First-principles data

Zr3Ti3CN2 (space group P31m) | PBEsol+DMFT | calculated VBM–CBM gap: 0.00 eV
uranium platinum phosphide UPt2P2 (space group P4/nmm) | HISS | calculated VBM–CBM gap: 0.00 eV
In2Al2N3P (space group Cm), uniaxial strain ∥ [001]: +1.5%, transverse dimensions constant | hybrid DFT (HSE06) | calculated VBM–CBM gap: 0.48 eV
potassium copper uranium selenide KCuUSe3 (space group Cmcm) | hybrid DFT (HSE06) | calculated VBM–CBM gap: 2.07 eV
lanthanum nickel palladium oxide La2NiPdO6 (space group P2_1/c) | hybrid DFT (HSE06) | calculated VBM–CBM gap: 2.83 eV
IrGa2 intermetallic (space group Fm-3m) | DFT (r2SCAN) | calculated VBM–CBM gap: 0.00 eV
Ba2MgAg4Zn3 (space group P-4m2) | DFT (r2SCAN) | calculated VBM–CBM gap: 0.00 eV
magnesium vanadium oxide MgV2O5 (space group Cmcm) | hybrid DFT (HSE06) | calculated VBM–CBM gap: 3.51 eV
Ca3GeO (space group Pnma) | hybrid DFT (HSE06) | calculated VBM–CBM gap: 0.68 eV [experiment: Ca3GeO (Imma): band gap = 0.8 eV (powder, diffuse reflectance)]
C12H14I2N2 (space group P2_1/c) | r2SCAN+rVV10 | calculated VBM–CBM gap: 1.36 eV
ordered Mg0.4Cd0.6Se (space group R3m) | B1WC | calculated VBM–CBM gap: 1.98 eV
ordered In0.25Ga0.5Al0.25P (space group I-4) | DFT-LDA | calculated VBM–CBM gap: 1.52 eV
In3AsS2Se4 (space group Cm) | HSE06+D3(BJ) | calculated VBM–CBM gap: 0.90 eV
thallium chromium molybdenum oxide TlCrMo2O8 (space group P-3m1) | hybrid DFT (HSE06) | calculated VBM–CBM gap: 4.16 eV
TiFe15P64 (space group C2) | hybrid DFT (HSE06) | calculated VBM–CBM gap: 1.17 eV
strontium tin nitride Sr2Sn2N (space group P2_1/m) | hybrid DFT (HSE06) | calculated VBM–CBM gap: 0.00 eV